Computed values

formula, symmetry, system, functional, remark, result, expt.
Pm-3m LaZn(100) on P61 In2Se3(10-10), -, -, r2SCAN+rVV10, this method failed a lab check: work of separation, W_sep 2.39 J m⁻², -
cubic Ce-Zn compound CeZn, Pm-3m, -, DFT (r2SCAN), -, volume 24.9 A^3/atom, volume 25.33 Å³/atom (diffraction)
tetragonal La-Pt-Cu-Zn compound LaPt2CuZn, I-4m2, -, DFT (r2SCAN), -, compression modulus 121 GPa, -
tetragonal InAsS4, I-4, chromium replacing indium, r2SCAN+rVV10 with HSE06 band edges, further charges may be stable, ZPL (h⁺ capture at q = -1) 1.91 eV; Franck-Condon shift dFC for capture of a hole by a center of charge -1 0.52 eV; mean phonon energy ħω for hole capture at q = -1 28 meV; lower-bound Huang-Rhys factor for capture of a hole by the defect with charge -1 18.9; classical barrier for nonradiative hole capture in charge state -1 0.92 eV; emission peak energy for radiative hole capture in charge state -1 1.39 eV, -
monoclinic C10H12CoN2O6S, C2/c, -, r2SCAN+rVV10, -, distance to the convex hull 180 meV atom⁻¹; cohesive energy of the solid 4.85 eV per atom; volumetric mass density 1.89 g/cm^3, -
AuOF, R-3, Tm on Au's site, r2SCAN with HSE06 band edges, -, "ZPL energy for electron capture by the +1 charge state 2.39 eV; reorganisation energy λ for electron capture by a centre of charge +1 0.16 eV; average phonon energy for electron capture in charge state +1 49 meV; classical electron capture barrier ΔEb (initial charge +1) 8.00 eV; Eem (radiative e⁻ capture, initial charge +1) 2.23 eV; emission FWHM at 300 K for electron capture in charge state +1 0.24 eV", -
monoclinic PbSn2ZnTe4 (lead tin zinc telluride), C2/m, -, PET-MAD-S 1.6 (machine-learned potential), -, volume 30.7 A^3/atom, -
melt-quenched amorphous 42.9Al2O3-57.1CaO (mol%), -, -, DFT (r2SCAN), a learned potential made the glass, static dielectric constant ε0 9.649, -
rhombohedral Ca8AsP3I4, R-3m, "phosphorus-site vacancy, in the growth environment that most promotes this defect", r2SCAN+rVV10 with HSE06 band edges, further charges may be stable, defect formation energy with EF halfway between the VBM and CBM -0.22 eV, -
safflorite (cobalt diarsenide), Pnnm, -, DFT (r2SCAN), -, compression modulus 140 GPa, -
trigonal Hg2PbSSe2, P3m1, -, hybrid DFT (HSE06), -, enthalpy of formation -0.31 eV per atom, -
AlPoI, P21/c, -, r2SCAN+rVV10, -, modulus of elasticity in shear 9 GPa; Young's modulus E 23 GPa, -
tetragonal Ca-Au-Sn compound Ca4AuSn3 (001) surface, P4/mmm, half a layer of Ca termination above Sn and Ca, DFT (r2SCAN), -, vacuum work function 2.30 eV, -
Sc4GaSnN, Cmcm, -, DFT (r2SCAN), -, imaginary part of the interband dielectric function at 0.5 eV 13; imaginary part of the interband dielectric function at 0.75 eV 27; imaginary part of the interband dielectric function at 1 eV 27; imaginary part of the interband dielectric function at 1.25 eV 27; imaginary part of the interband dielectric function at 1.5 eV 29; imaginary part of the interband dielectric function at 2 eV 14, -
ferroelectric sodium nitrite, -, non-spin-polarized, r2SCAN+U, -, modulus of elasticity in shear 13 GPa; Young's modulus E 34.1 GPa, -
A15 niobium-germanium, Pm-3n, -, DFT (r2SCAN), -, enthalpy of formation -0.33 eV per atom, -
monoclinic Ni2MnPtO8 (nickel manganese platinum oxide), P2/m, -, r2SCAN+U, -, average self-force constant of Ni 351 N/m; average self-force constant of Mn 302 N/m; average self-force constant of Pt 673 N/m; average self-force constant of O 217 N/m, -
Sc2GeTe4, C2/m, -, r2SCAN+rVV10, without LO-TO splitting, highest Γ-point phonon frequency 246 cm^-1, -
monoclinic Li2CoF5 (lithium cobalt fluoride), C2/c, -, r2SCAN+U, -, net spin moment 0.00 μB/atom, -
tetragonal ordered AlP0.4As0.6, I-4m2, -, PET-MAD-S 1.6 (machine-learned potential), -, elastic stiffness coefficient c44 55.38 GPa; Voigt-Reuss-Hill Poisson ratio ν_VRH 0.253; empirically predicted hardness HV 6.434 GPa; longitudinal acoustic velocity (polycrystalline average) 6.357 km s⁻¹; polycrystalline transverse sound velocity 3.654 km s⁻¹; θD from elastic constants 431.6 K, -
monoclinic V-Zn-Cd-Ga compound VZn2CdGa3, C2/m, -, r2SCAN+SOC, -, enthalpy of formation -0.05 eV per atom, -
orthorhombic SrV10O15 (strontium vanadium oxide), Cmce, -, r2SCAN+U, -, volume 10.7 A^3/atom, volume 10.29 Å³/atom (diffraction)
monoclinic iodyl fluoride, Cc, -, PBEsol+D3(BJ), doubtful: this method may have relaxed the cell to another structure than the given one, frequency of the lowest Γ-point optical mode (negative values denote imaginary frequencies) 82.32 cm^-1, -
rhombohedral Ba-Zn-Ga compound BaZn6Ga12, R-3m, -, DFT (r2SCAN), -, bandwidth of hyperbolic dispersion 0.00 eV; average interband dielectric loss factor ε″ over the 800–2500 nm band 101, -